compound, space group, system, method, remark, result, experiment
RuNi2Cu3, "Pm, #6", -, optPBE-vdW, -, mean density of states in a window of roughly ±0.2 eV centred on E_F 1.029 states/eV per atom, -
HfZrMoCo, "P4mm, #99", -, PBEsol, -, mean density of states in a window of roughly ±0.2 eV centred on E_F 0.944 states/eV per atom; avg. Fermi velocity v_F 3.023 10⁵ m/s; spin polarization ratio near the Fermi energy -8.61 %; Hill-averaged shear modulus G_H 52.77 GPa; isotropic Young's modulus in the Voigt–Reuss–Hill (VRH) scheme 143.1 GPa; stiffness matrix element C11 237.0 GPa, -
Eu (europium), "P63/mmc, #194", -, r²SCAN, -, mean density of states in a window of roughly ±0.2 eV centred on E_F 1.832 states/eV per atom; avg. Fermi velocity v_F 2.736 10⁵ m/s; spin polarization ratio near the Fermi energy 41.74 %; Hill-averaged shear modulus G_H 10.76 GPa; isotropic Young's modulus in the Voigt–Reuss–Hill (VRH) scheme 26.66 GPa; stiffness matrix element C11 33.43 GPa, "Eu (Im-3m): Young's modulus = 18.2 GPa (CRC handbook value); Eu (bcc, Im-3m): shear modulus = 7.9 GPa (300 K)"
Ta2MoZn, "P4/mmm, #123", -, r2SCAN+SOC, -, mean density of states in a window of roughly ±0.2 eV centred on E_F 0.349 states/eV per atom, -
IrAl3, "P2/c, #13", fixed AgAl3 cell, HISS, "doubtful: differences from other cells or methods may come from unequal k-meshes, smearings or other settings", mean density of states in a window of roughly ±0.2 eV centred on E_F 0.307 states/eV per atom, -
Ta4Ru5Al, "P4/mmm, #123", -, r²SCAN, -, mean density of states in a window of roughly ±0.2 eV centred on E_F 0.694 states/eV per atom, -
MnZnSe2, R-3m, -, AM05, not the ground state, mean density of states in a window of roughly ±0.2 eV centred on E_F 0.400 states/eV per atom; avg. Fermi velocity v_F 3.348 10⁵ m/s; spin polarization ratio near the Fermi energy 4.54 %; largest on-site spin moment 4.171 Bohr magnetons, -
Ni3AgCuGa3, "Pmm2, #25", (100)-plane biaxial strain: -1.5%, r²SCAN, -, mean density of states in a window of roughly ±0.2 eV centred on E_F 0.453 states/eV per atom; strain energy E_s 3.545 meV/atom; mean biaxial stress (tension positive) -3.010 GPa, -
ZrTi5Ga2O2, Amm2, -, r2SCAN+D3(BJ)-ATM, -, mean density of states in a window of roughly ±0.2 eV centred on E_F 0.597 states/eV per atom, -
PtNO2F6, Cmmm, -, optPBE-vdW, -, mean density of states in a window of roughly ±0.2 eV centred on E_F 0.716 states/eV per atom; spin polarization ratio near the Fermi energy -74.69 %; largest on-site spin moment 0.456 Bohr magnetons, -
MgLu2IrO6, R-3, -, PBEsol, -, mean density of states in a window of roughly ±0.2 eV centred on E_F 0.543 states/eV per atom; spin polarization ratio near the Fermi energy -47.86 %; Hill-averaged shear modulus G_H 51.99 GPa; isotropic Young's modulus in the Voigt–Reuss–Hill (VRH) scheme 136.4 GPa; stiffness matrix element C11 256.9 GPa; stiffness matrix element C12 126.3 GPa, -
MoZn2Al, P4/mmm, -, OFR2, -, mean density of states in a window of roughly ±0.2 eV centred on E_F 0.614 states/eV per atom; avg. Fermi velocity v_F 3.478 10⁵ m/s, -